Electron affinity
- magnesium: no stable anion
- copper: 119 kJ/mol
- arsenic: 78 kJ/mol
- titanium: 7.3 kJ/mol
- rhenium: 5.8 kJ/mol
- beryllium: no stable anion